DFT results

KNb₃O₁₂Th₂ (#15) | DFT (r2SCAN) | calculated density: 6.47 g cm⁻³ | signed distance to the hull of all other phases (positive above): 16 meV per atom | cohesive energy (E_coh): 6.96 eV atom⁻¹
Ga₂SrTl₂ (#139) | DFT (r2SCAN) | formation enthalpy: -0.3 eV atom⁻¹
C₂MoTa (#187) | DFT (PBEsol) | C13: 161.3 GPa | C33: 837.6 GPa | C44: 173.6 GPa | directionally averaged bare plasma frequency: 4.571 eV | Drude plasma frequency for light polarized in the basal plane: 5.169 eV | ω_p ∥ c: 3.040 eV
Th2AlH4 (I4/mcm) | hybrid DFT (HSE06) | calculated electronic band gap: 0.0 eV
Hf2PtCu (P4/mmm), (110) surface, 9.4 Å film | DFT (PBE) | density of electronic states g(E) within roughly 0.2 eV on either side of the Fermi level: 0.949 states/eV per atom
BiMgPd₂ (#225) | DFT (PBE) | formation enthalpy: -0.5 eV atom⁻¹
Ga₂Pd₂Sr (#139), wavelength: 633, thickness: 10 | DFT (PBEsol) | colour coordinate b*: 19 | chroma in the L*a*b* color space: 19 | solar absorptance of a flat surface: 30 % | daylight transmittance at a film thickness of 10 nm: 49 % | energy width of the hyperbolic regime: 0.00 eV | variation of reflectance R with polarisation at 633 nm: 9 points
CdCl₂N₂Zn₃ (#7) | DFT (r2SCAN) | formation enthalpy: -0.6 eV atom⁻¹
MoNi4 (I4/m), (101) surface, no spin | r2SCAN+rVV10 | surface energy γ: 3.3 J/m²
Cl₄Cu₂Zn (#121) | AFQMC on cohesion (with the RPA's size correction) | AFQMC cohesive energy: 3.01 eV atom⁻¹ | correlation share of E_coh: 36 %
BiGe₄Rh₆ (#187) | DFT (PBE) | net magnetic moment μ: 0.0 μB/atom
2H-S₂Sn (#164), free-standing 2D crystal, 4 monolayers | DFT-LDA | cleavage energy: 0.2 J/m²
O₃SrTe (#11) | DFT (r2SCAN) | cell volume per atom: 17 A^3/atom [measured: O3SrTe (C2): volume = 17.89 Å³/atom (295 K, diffraction)]
rock-salt LaO (Fm-3m) | DFT (PBE) | calculated density: 7.48 g cm⁻³ | signed distance to the hull of all other phases (positive above): 29 meV per atom | cohesive energy (E_coh): 6.50 eV atom⁻¹ | DOS(E_F): 0.55 per eV per atom
C₂TaZr (#123) | WC | formation enthalpy: -0.8 eV atom⁻¹
fluorite-type Cl₂Sr (#225) | DFT (r2SCAN) | cell volume per atom: 29 A^3/atom [measured: volume = 28.23 Å³/atom (diffraction)]